DFT results

BaSrNF (R3m) / r²SCAN / frequency of the most intense Raman mode: 198 cm⁻¹ / area fraction of the most intense Raman line in per cent: 43 / scattering efficiency per unit path length and solid angle of the strongest Raman peak: 1200 ×10⁻⁹ per cm per sr / summed Raman efficiency ΣS_i (all peaks): 2900 ×10⁻⁹ per cm per sr / average high-frequency dielectric constant ε∞: 4.83
GaSb3(PO4)6 (R3) / r²SCAN / frequency of the most intense Raman mode: 436 cm⁻¹ / area fraction of the most intense Raman line in per cent: 16 / scattering efficiency per unit path length and solid angle of the strongest Raman peak: 77 ×10⁻⁹ per cm per sr / summed Raman efficiency ΣS_i (all peaks): 470 ×10⁻⁹ per cm per sr / average high-frequency dielectric constant ε∞: 2.79
BaCO3 (R3m) / r²SCAN / frequency of the most intense Raman mode: 199 cm⁻¹ / area fraction of the most intense Raman line in per cent: 51 / scattering efficiency per unit path length and solid angle of the strongest Raman peak: 82 ×10⁻⁹ per cm per sr / summed Raman efficiency ΣS_i (all peaks): 160 ×10⁻⁹ per cm per sr / average high-frequency dielectric constant ε∞: 2.78
YCo(CN)6 (P63/mmc) / r²SCAN / frequency of the most intense Raman mode: 2265 cm⁻¹ / area fraction of the most intense Raman line in per cent: 27 / scattering efficiency per unit path length and solid angle of the strongest Raman peak: 170 ×10⁻⁹ per cm per sr / summed Raman efficiency ΣS_i (all peaks): 630 ×10⁻⁹ per cm per sr / average high-frequency dielectric constant ε∞: 2.36
γ-calcium metaphosphate / r²SCAN / frequency of the most intense Raman mode: 706 cm⁻¹ / area fraction of the most intense Raman line in per cent: 25 / scattering efficiency per unit path length and solid angle of the strongest Raman peak: 39 ×10⁻⁹ per cm per sr / summed Raman efficiency ΣS_i (all peaks): 160 ×10⁻⁹ per cm per sr / average high-frequency dielectric constant ε∞: 2.50
AgBiCr4O14 (I4) / r²SCAN / frequency of the most intense Raman mode: 968 cm⁻¹ / area fraction of the most intense Raman line in per cent: 27 / scattering efficiency per unit path length and solid angle of the strongest Raman peak: 2000 ×10⁻⁹ per cm per sr / summed Raman efficiency ΣS_i (all peaks): 7600 ×10⁻⁹ per cm per sr / average high-frequency dielectric constant ε∞: 4.84
BaSb2Xe5F22 (Fmmm) / r²SCAN / frequency of the most intense Raman mode: 57 cm⁻¹ / area fraction of the most intense Raman line in per cent: 15 / scattering efficiency per unit path length and solid angle of the strongest Raman peak: 81 ×10⁻⁹ per cm per sr / summed Raman efficiency ΣS_i (all peaks): 530 ×10⁻⁹ per cm per sr / average high-frequency dielectric constant ε∞: 2.25
Al4Sc2Sr6O15 (C2) / r²SCAN / frequency of the most intense Raman mode: 685 cm⁻¹ / area fraction of the most intense Raman line in per cent: 8 / scattering efficiency per unit path length and solid angle of the strongest Raman peak: 8.6 ×10⁻⁹ per cm per sr / summed Raman efficiency ΣS_i (all peaks): 110 ×10⁻⁹ per cm per sr / average high-frequency dielectric constant ε∞: 3.38
InLa3O6 (Cmc21) / r²SCAN / frequency of the most intense Raman mode: 448 cm⁻¹ / area fraction of the most intense Raman line in per cent: 9 / scattering efficiency per unit path length and solid angle of the strongest Raman peak: 65 ×10⁻⁹ per cm per sr / summed Raman efficiency ΣS_i (all peaks): 750 ×10⁻⁹ per cm per sr / average high-frequency dielectric constant ε∞: 4.21
alpha-strontium metasilicate / r²SCAN / frequency of the most intense Raman mode: 975 cm⁻¹ / area fraction of the most intense Raman line in per cent: 28 / scattering efficiency per unit path length and solid angle of the strongest Raman peak: 29 ×10⁻⁹ per cm per sr / summed Raman efficiency ΣS_i (all peaks): 100 ×10⁻⁹ per cm per sr / average high-frequency dielectric constant ε∞: 2.64
TeO2 (tellurium dioxide) (Ima2) / r²SCAN / frequency of the most intense Raman mode: 787 cm⁻¹ / area fraction of the most intense Raman line in per cent: 19 / scattering efficiency per unit path length and solid angle of the strongest Raman peak: 390 ×10⁻⁹ per cm per sr / summed Raman efficiency ΣS_i (all peaks): 2000 ×10⁻⁹ per cm per sr / average high-frequency dielectric constant ε∞: 4.47 [experiment: TeO2 (alpha, tetragonal paratellurite, P41212): electronic permittivity 5.38 (single crystal, along c, 300 K, FT-IR reflectance)]
Ga4CdP4S (R3m) / r²SCAN / frequency of the most intense Raman mode: 355 cm⁻¹ / area fraction of the most intense Raman line in per cent: 18 / scattering efficiency per unit path length and solid angle of the strongest Raman peak: 180 ×10⁻⁹ per cm per sr / summed Raman efficiency ΣS_i (all peaks): 960 ×10⁻⁹ per cm per sr / average high-frequency dielectric constant ε∞: 8.62
TiP2S6 (Fdd2) / r2SCAN+rVV10 and r2SCAN / frequency of the most intense Raman mode: 391 cm⁻¹ / area fraction of the most intense Raman line in per cent: 22 / scattering efficiency per unit path length and solid angle of the strongest Raman peak: 1700 ×10⁻⁹ per cm per sr / summed Raman efficiency ΣS_i (all peaks): 7500 ×10⁻⁹ per cm per sr / average high-frequency dielectric constant ε∞: 5.89
MgV2O6 (magnesium metavanadate) (Amm2) / r²SCAN / frequency of the most intense Raman mode: 732 cm⁻¹ / area fraction of the most intense Raman line in per cent: 25 / scattering efficiency per unit path length and solid angle of the strongest Raman peak: 210 ×10⁻⁹ per cm per sr / summed Raman efficiency ΣS_i (all peaks): 830 ×10⁻⁹ per cm per sr / average high-frequency dielectric constant ε∞: 3.38
Cu2HgSiS4 (Pmn21) / r²SCAN / frequency of the most intense Raman mode: 276 cm⁻¹ / area fraction of the most intense Raman line in per cent: 31 / scattering efficiency per unit path length and solid angle of the strongest Raman peak: 5300 ×10⁻⁹ per cm per sr / summed Raman efficiency ΣS_i (all peaks): 17000 ×10⁻⁹ per cm per sr / average high-frequency dielectric constant ε∞: 8.07
C4H6ClLiN2 (Pca21) / r2SCAN+rVV10 and r2SCAN / frequency of the most intense Raman mode: 2984 cm⁻¹ / area fraction of the most intense Raman line in per cent: 9 / scattering efficiency per unit path length and solid angle of the strongest Raman peak: 73 ×10⁻⁹ per cm per sr / summed Raman efficiency ΣS_i (all peaks): 790 ×10⁻⁹ per cm per sr / average high-frequency dielectric constant ε∞: 2.28